Simulation summary

Pt2SnSe6 (space group C2/m) by r2SCAN+rVV10 => intralayer electron effective mass 0.46 m0, electron DOS effective mass 0.76 m0, effective density of states at the conduction band edge at 300 K 1.7e+19 per cm³, energy difference between the first and second conduction bands 0.49 eV, hole effective mass 0.61 m0, mh* (∥ layers) 1.6 m0
P-6m2 WC(10-10) on F-43m VFeSb(100) by r2SCAN+rVV10 => shortest interatomic distance across the interface 1.91 Å, interface dipole Δ 1.36 eV
Sc12Ni6Te (space group Im-3) by r2SCAN => Ni–Ni nearest-neighbor distance 2.38 Å, dNN(Sc–Ni) 2.40 Å, dNN(Sc–Te) 3.24 Å
Bi2O3 (space group P21/c) by r2SCAN => K0 37 GPa [experiment: Bi2O3 (alpha, monoclinic, P21/c): bulk modulus = 85.4 GPa (powder, 300 K, high-pressure synchrotron XRD)]
Ca5InSi2 (space group Fmmm), neutral vacancy on the Ca sublattice (VCa) (7-fold site), 32-atom supercell by MGGAC (remark: doubtful: the average over energy may be far from the value at the Fermi level itself, and can even change the other way) => average DOS within approximately ±0.4 eV of the Fermi level 0.606 states/eV per atom
Mg2HgZn2O5 (space group R3m), at 12 GPa by r2SCAN => average volume per atom 11.8 A^3/atom
Ca2Ni3Ir (space group R-3m) by r2SCAN => Ni magnetic moment 0.12 Bohr magnetons, Ir magnetic moment 0.03 Bohr magnetons
C9H11NO5 (space group P21) by r2SCAN+rVV10 => per-atom electron population of the occupied C(2p) states 2.5, barycentre of the filled part of the C 2p band referenced to the valence band edge Ev -5.41 eV, per-atom electron population of the occupied H(1s) states 0.7, barycentre of the filled part of the H 1s band referenced to the valence band edge Ev -5.25 eV, per-atom electron population of the occupied O(2p) states 4.4, barycentre of the filled part of the O 2p band referenced to the valence band edge Ev -3.70 eV
Ba3DyRhO6 (space group R-3c) by r2SCAN => CBM effective mass 2.90 m0
Pb5Ti5O14 (space group P1), Cl on O's site, site 1a at 0.42 0.78 0.89 by r2SCAN with HSE06 band edges (remark: further charges may be stable) => number of unpaired electrons (q = +1) 0.00, number of unpaired electrons (q = 0) 1
YSeI (space group Pmmn), (001) biaxial strain, ε = -2% by rVV10 => frequency of the lowest Γ-point optical mode (negative values denote imaginary frequencies) 39.53 1/cm
Ag2SnSeTe2 (space group Cmc21) by HISS+SOC => computed smallest direct gap 0.637 eV
cubic ScPd3(100)/α-MoB(001) interface by r2SCAN+rVV10 => ideal work of separation (W_sep) 3.69 J/m2, shortest interatomic distance across the interface 2.03 Å, work function of the film minus that of the substrate 0.0906 eV
BaGa2As2 (space group P21/c), Ge at the As position (GeAs), Wyck. 4e, frac. coords 0.24 0.68 0.05, defect's lowest-energy growth limit by r2SCAN+rVV10 with HSE06 band edges => defect formation energy at mid-gap 0.31 eV
RbAg2YCl6 (space group R-3), with the lattice vectors of KAg2YCl6 by r2SCAN => static relative permittivity 6.4
CaAg2 (space group Imma) by isotropic Eliashberg theory in r2SCAN => Tc from the isotropic Eliashberg equations using r2SCAN with any SOC correction applied 0.0 K
In2Se5 (space group I4/m) by r2SCAN+rVV10 => root-mean-square displacement of In along one axis at 298 K 0.132 Å, root-mean-square displacement of Se along one axis at 298 K 0.123 Å
Ru2MoGe (space group P4/mmm) by r2SCAN => real part of the dielectric function at 633 nm 0.67, absorptive part ε2 of the complex permittivity for 633 nm light 35
La2Pt4GaAl (space group P-3m1) by r2SCAN => bulk resistivity times mean free path along the axis where the product is largest 19.8 ×10⁻¹⁶ Ω m²
V2CuAl (space group P4/mmm) by r2SCAN => ratio of absorption cross-section to particle volume for a small sphere suspended in water at wavelengths of 400 to 700 nm 9.7 μm²/μm³, ratio of absorption cross-section to particle volume for a small sphere suspended in water at wavelengths of 700 to 1350 nm 4.8 μm²/μm³
Ag2HgSiS4 (space group I-42m), vacancy on the Si sublattice (VSi) by r2SCAN with HSE06 band edges => number of unpaired electrons (q = +2) 0.00, number of unpaired electrons (q = 0) 0.00, number of unpaired electrons (q = -1) 1, number of unpaired electrons (q = -2) 0.00
Pt2Zn11 (space group I-43m) by r2SCAN => real part of the dielectric function at 633 nm -5.2, absorptive part ε2 of the complex permittivity for 633 nm light 41
Zr3Mn2Pd (space group P4/mmm) by r2SCAN => real part of the dielectric function at 633 nm -2.9, absorptive part ε2 of the complex permittivity for 633 nm light 17
Sr2Au6Ge3 (space group R-3c) by r2SCAN => electrical resistivity due to phonon scattering at 300 K in the direction of highest conductivity, calculated with r²SCAN 80.25 uOhm cm, r2SCAN electrical resistivity anisotropy ratio (max/min) 1.41, r2SCAN electron-phonon resistivity at 77 K in the Ziman approximation 23.02 uOhm cm, phonon-limited (1/ρ)(dρ/dT) at T = 300 K from r2SCAN 0.339 % per K, Drude relaxation time at 300 K (r2SCAN) 4.2 fs, plasma energy ħω_p (r2SCAN) 3.42 eV
BaLaSn2Ge2 (space group P-3m1) by PET-OMat-S (machine-learned potential) => average volume per atom 30.4 A^3/atom
Sr2Ag2PAs (space group P-6m2), at 2 GPa by PET-MAD-S 1.6+D3(BJ) (machine-learned potential) => average volume per atom 22.7 A^3/atom
Zn2In3 (space group P63/mmc) by r2SCAN => per-atom electron population of the occupied Zn(3d) states 9.9, occupied Zn 3d band centre relative to EF -7.80 eV, per-atom electron population of the occupied In(5s) states 1.4, occupied In 5s band centre relative to EF -5.20 eV, per-atom electron population of the occupied In(5p) states 2.2, occupied In 5p band centre relative to EF -3.33 eV
C11H15BO3 (space group P-1) by r2SCAN+rVV10 => per-atom electron population of the occupied O(2p) states 4.8, barycentre of the filled part of the O 2p band referenced to the valence band edge Ev -3.59 eV
Ru on InAs(110) by r2SCAN with HSE06 band edges (remark: this method failed a lab check: a barrier's change between two contacts on one III–V crystal; this method failed a lab check: a barrier's change between two nitrides or other such compounds on Si or Ge) => electron barrier height -0.631 eV, hole barrier height 0.881 eV
RbNa2Np2O7 (space group P-1) by r2SCAN+U => computed Eg (direct) 1.87 eV, computed Eg^SOC 1.50 eV
CdSnTeO6 (space group P312) by MACE-MPA-0 (machine-learned potential) => frequency of the lowest Γ-point optical mode (negative values denote imaginary frequencies) 104.4 1/cm
Na2BeB2O5 (space group C2/c), N at the O position (NO), Wyck. 4e, frac. coords 0 0.43 0.25, defect's lowest-energy growth limit by r2SCAN with HSE06 band edges => formation energy E_f of the defect with charge +2 for a Fermi level at the top of the valence band 2.09 eV, formation energy E_f of the defect with charge +1 for a Fermi level at the top of the valence band 1.27 eV, formation energy E_f of the defect with charge 0 for a Fermi level at the top of the valence band 2.21 eV, formation energy E_f of the defect with charge -1 for a Fermi level at the top of the valence band 5.54 eV